crystal; symmetry; system; method; remark; result; measured
PdV on amorphous ZrO2; -; -; r2SCAN with HSE06 band edges; "a learned potential made the glass; doubtful"; p-type Schottky barrier 3.669 eV; -
orthorhombic BiGaS3(010) slab; Ama2, #40; -; r2SCAN+rVV10; -; surface ionization energy 6.5 eV; -
Sn4C5; I4/m; -; HSE06; -; theoretical band gap Eg 0.0 eV; -
tetragonal HgCoC4N4Se4; I-4, #82; under biaxial strain of +1.6% in the (001) plane; PBEsol; doubtful: it relaxed to a cell whose proportions differ from the given one's by over 8%; mean atomic volume 22 Å3/atom; unstrained HgCoC4N4Se4 (I-4): volume 21.00 Å³/atom (213 K, diffraction)